formula	space group	case	observed	method	remark	result
GaP, doped with 10^18.3 cm⁻³ Be, grown at 1000 °C with anion share 0.6 and 10^−1 bar of hydrogen, annealed at 550 °C	-	-	-	VASP (PBEsol)	-	log10 of the holes per cm³ 18.20; log10 of the compensating charge per cm³ 14.2; supersaturation -0.940 eV
monoclinic Co3FeO4	P21	-	-	r2SCAN+U	-	energy of formation -1.26 eV per atom
zinc-blende AlAs	F-43m	-	volume = 22.67 Å³/atom (diffraction)	DFT (PBE)	-	volume 23.5 Å³ per atom
rhombohedral Y2Co15Cu2	R-3m	transition: Curie	-	PBE force theorem, Monte Carlo	-	Curie temperature by the force theorem 1056 K
zinc-blende CdSe	F-43m	+0.8% biaxial strain in the (111) plane	CdSe (F-43m): electron mass = 0.119 m_e (film, doped, 10.5 nm, 4.2 K, cyclotron resonance)	rSCAN	-	mean electron mass 0.09 electron masses
In2GaAl2P5	Cm	-	-	DFT (PBE)	-	hole mass (harmonic mean over directions) 0.249 m_e; shear modulus (Hill average) 40.40 GPa; Young's modulus (Hill average) 102.0 GPa
fluorite-type NiSi2	-	2 GPa	-	DFT (r2SCAN)	-	lowest optical phonon at the zone centre (negative if imaginary) 325.9 cm⁻¹; electron-phonon coupling constant λ 0.264; electrons' mean free path at 300 K 14.60 nm
rhombohedral Sb	R-3m	1 GPa	Sb (R-3m) at ambient pressure: volume = 29.96 Å³/atom (4 K, diffraction)	DFT (PBEsol)	-	volume 29.2 Å³ per atom
GeC	-	ultrathin sheet, parallel bilayer, C-on-Ge stacking	-	hybrid DFT (HSE06)	doubtful	electron affinity 2.55 eV
trigonal PbGaSnH	P3m1	-	-	DFT (PBEsol)	without LO-TO splitting	top optical phonon 1274 cm⁻¹
orthorhombic CsSnBr3	Cmcm	-	-	r2SCAN+rVV10 with independent particles and HSE06's gap, where absorption reaches 1 per μm	by direct transitions alone, 0.10 eV above the indirect gap	photon energy at which absorption reaches 1 per μm 2.67 eV
NbSiSb	P4/nmm	-	-	DFT (r2SCAN)	-	width of the hyperbolic range of photon energy 0.00 eV; chroma C* 6; lightness L* 75; redness a* 1; yellowness b* -6; least plasma energy over polarisations 2.36 eV
orthorhombic Ba3GeO	Pnma	-	-	r2SCAN+rVV10	-	net moment 0.00 μB per atom
antiperovskite La3AlC	-	-	-	DFT (r2SCAN)	-	density 5.32 g/cm³; energy above competing phases 37 meV/atom; cohesive energy 4.88 eV/atom; states at Fermi level 0.62 per eV per atom
hexagonal AgCu2Sn	P-6m2	-	-	DFT (r2SCAN)	-	density of states within about 0.2 eV of the Fermi level 0.398 states/eV per atom; mean Fermi velocity 9.805 10⁵ m/s; Drude plasma energy (mean over directions) 8.223 eV; Drude plasma energy (in the basal plane) 8.272 eV; Drude plasma energy (along c) 8.125 eV; resistivity times mean free path, ρλ (mean over directions) 7.962 10⁻¹⁶ Ω m²
zinc-blende InP	F-43m	+2.4% uniaxial strain along [111]	unstrained InP (cubic, F-43m): bulk modulus = 71 GPa	DFT (PBEsol)	-	bulk modulus 62 GPa
cubic LiScPtZn	F-43m	-	-	DFT (r2SCAN)	-	net moment 0.00 μB per atom
Cu3AsSe4	I-42m	-	-	PBEsol with the coupling to phonons	-	Sommerfeld coefficient γ 7.23 mJ/(mol K²)
tetragonal ordered Cd0.5Zn0.5S	P-4m2	-	-	GW (G0W0@PBE)	-	calculated band gap 2.40 eV
rhombohedral Sr2Zn2HfN4	R-3m	-	-	DFT (r2SCAN)	-	net moment 0.00 μB per atom
monoclinic InSb3Se2Te4	Cm	lattice parameters set to BiSb3Se2Te4 values	-	DFT (r2SCAN)	doubtful: the gap is so narrow that the bands may be crossed or inverted	calculated band gap 0.14 eV
rock-salt BaSe	Fm-3m	-	band gap = 3.42 eV (NaCl type, single crystal, 2 K, indirect, X conduction band to Gamma valence band)	B3PW91	-	calculated band gap 3.24 eV
RbNaIrO4	P-1	transition: Néel	-	r2SCAN fit to orders, mean field	-	mean-field Néel temperature by the fit to orders 615 K
rocksalt SrTe	Fm-3m	-	bulk modulus = 40 GPa	r2SCAN+rVV10	-	bulk modulus 37 GPa